DFT results

Crystal & Symmetry & System & Method & Remark & Result & observed \\
\hline
wolframite-type ScTaO4 & P2/c & -2% uniaxial strain along [010] & r2SCAN & - & theoretical min. direct gap 4.635 eV & - \\
rock-salt zinc sulfide & Fm-3m, cubic & - & HSE06 & - & theoretical min. direct gap 3.414 eV; energy relative to the P63mc phase 320.8 meV atom⁻¹ & ZnS (sphalerite, F-43m): band gap = 3.6 eV (at Γ) \\
rhombohedral Al4P2AsSb & R3m, rhombohedral & ε_biax = +3% in the (0001) plane, all other strains zero & r2SCAN50 & - & theoretical min. direct gap 3.443 eV & - \\
monoclinic SbNSe & P21/c, monoclinic & ε_biax = +2% in the (001) plane, all other strains zero & rev-vdW-DF2 & - & theoretical min. direct gap 1.221 eV & - \\
tetragonal ordered In0.25Al0.75P & P-4m2, tetragonal & under 2 GPa pressure & PBE0-1/3 & - & theoretical min. direct gap 3.360 eV & - \\
alpha-PbO2-type germanium dioxide & - & applied [010]–[100] shear of +4.5% & TPSSh & - & theoretical min. direct gap 3.293 eV & unstrained GeO2 (rutile, P42/mnm): band gap = 4.68 eV \\
SrCuAs & P-6m2 & (11-20) surface, 4.2 Å film & r2SCAN & - & theoretical min. direct gap 0.540 eV & - \\
orthorhombic WSe2F2 & Cmcm, orthorhombic & - & r2SCANh & - & theoretical min. direct gap 1.537 eV & - \\
MgZn4S3Se2 & R3m & - & HSE12 & - & theoretical min. direct gap 2.894 eV; harmonic mean of the directional hole effective masses 0.433 m_0 & - \\
monoclinic sulfuric acid & C2/c, monoclinic & under 6 GPa pressure & LDA & - & theoretical min. direct gap 7.178 eV & - \\
orthorhombic PdSiSe & Pca21, orthorhombic & in the PdSiS lattice & SCAN & - & theoretical min. direct gap 1.062 eV & - \\
orthorhombic Pb4Se2STe & Cmmm, orthorhombic & - & B3LYP & - & theoretical min. direct gap 1.407 eV & - \\
alpha-lithium oxide & - & - & HSE06@PBE & - & theoretical min. direct gap 7.096 eV & - \\
monoclinic Mo3S4Se2 & Cm, monoclinic & ε_biax = +3% in the (001) plane, all other strains zero & HSE06+D3 & - & theoretical min. direct gap 1.921 eV; strain energy 15.60 meV atom⁻¹; mean in-plane stress (negative in compression) 4.332 GPa & - \\
triclinic C7H8O2Te & P-1, triclinic & under 4 GPa pressure & r2SCAN+D3(BJ)-ATM & doubtful: the cell isn't fully relaxed & theoretical min. direct gap 1.731 eV & - \\
Ga4Al4TeSe7 & P3m1 & +1.5% biaxial strain in the (0001) plane & r2SCAN+D3(BJ) & - & theoretical min. direct gap 1.432 eV & - \\
orthorhombic InGaS3 & Cmc21, orthorhombic & under biaxial strain of -1.5% in the (010) plane & MS-B86bl & - & theoretical min. direct gap 2.534 eV & unstrained InGaS3 (P61): band gap = 2.73 eV (imaging spectroscopic ellipsometry) \\
InAs & P42/mnm & (001) surface, 6.5 Å film & mTASK & - & theoretical min. direct gap 1.103 eV & bulk InAs (cubic, F-43m): band gap = 0.36 eV (300 K) \\
tetragonal Sr3ZnN2O & P4/mmm, tetragonal & - & HSE06 & - & theoretical min. direct gap 1.908 eV & - \\
orthorhombic nitrosyl chloride & Pnma, orthorhombic & under 3 GPa pressure & HSE06+D3 & - & theoretical min. direct gap 2.822 eV & - \\
monoclinic Se2S & C2, monoclinic & - & HSE06+D3 & - & theoretical min. direct gap 2.861 eV & - \\
Sn2As2Se5 & P-3m1 & +3% shear strain between [1-100] and [0001] & HSE06+D3 & - & theoretical min. direct gap 0.584 eV; strain energy 0.790 meV atom⁻¹; shear component of the stress tensor 0.312 GPa & - \\
GaAl2N3 & P3m1 & +2% biaxial strain in the (0001) plane, other dimensions held & HSE06 & - & theoretical min. direct gap 4.081 eV & GaAl2N3 (alloy, P63mc): band gap = 4.87 eV (film, optical transmittance and reflectance) \\
orthorhombic Ba4AlGa3O10 & Fmm2, orthorhombic & - & HSE06 & - & theoretical min. direct gap 2.475 eV & - \\
Zn2SiO4 & I-42d & at 2.5 GPa & PBEsol+D3 & - & theoretical min. direct gap 2.839 eV & Zn2SiO4 (willemite, R-3) at ambient pressure: band gap = 5.4 eV \\
trigonal In7GaTe3Se5 & P3m1, trigonal & under 4.5 GPa pressure & optB88-vdW & - & theoretical min. direct gap 0.190 eV & - \\
Bi2S3 & R-3c & - & LC-ωPBE & - & theoretical min. direct gap 6.000 eV & Bi2S3 (Pnma): smallest direct gap = 1.7 eV (electrodeposited film) \\
BaMg3O4 & Cmmm & - & HSE06 & - & theoretical min. direct gap 3.862 eV & - \\
Zn6S3Se2Te & P3m1 & - & PBEsol & - & theoretical min. direct gap 0.259 eV & - \\
rhombohedral ordered Sn0.1Ge0.3Si0.6 & R3m, rhombohedral & under biaxial strain of -1.2% in the (0001) plane & HSE06 & - & theoretical min. direct gap 0.964 eV; strain energy 4.013 meV atom⁻¹; mean in-plane stress (negative in compression) -2.455 GPa & - \\
scheelite-type barium molybdate & I41/a, tetragonal & +1.5% uniaxial deformation along [100] & HSE06 & - & theoretical min. direct gap 5.684 eV; harmonic mean of the directional hole effective masses 3.314 m_0; strain energy 0.558 meV atom⁻¹; stress along the uniaxial loading direction (positive for tension) 0.828 GPa & unstrained BaMoO4 (scheelite, I41/a): optical gap = 4.5 eV (powder, ball-milled 5 h at 500 rpm, crystallite size 24 nm, UV-Vis absorption) \\
trigonal RbYTe2 & P-3m1, trigonal & - & HSE06 & - & theoretical min. direct gap 2.524 eV & - \\